Zn2TiO4 in C2/m, no. 12 by DFT (r2SCAN) → shear modulus 51.9 GPa, elastic modulus (E) 128 GPa, Poisson's ratio 0.23, ρ_calc 5.12 g/cc, bulk modulus under hydrostatic loading 39.0 GPa, universal anisotropy 5.3 [experiment: Zn2TiO4 (alloy, Fd-3m): bulk modulus = 162 GPa (synchrotron XRD in a diamond-anvil cell); Zn2TiO4 (spinel, Fd-3m): density = 5.12 g/cm³]
Ni2InGeO6 in P1, no. 1 by r2SCAN+U shifted to the HSE06 gap → computed optical absorption onset relative to E_g 0.06 eV, photon energy at which the direct absorption coefficient reaches 10 μm⁻¹ 2.16 eV, 589 nm absorption coefficient due to k-conserving transitions 0.00 per μm, photovoltaic efficiency limit of a 0.5 μm film from direct optical transitions 19.6 %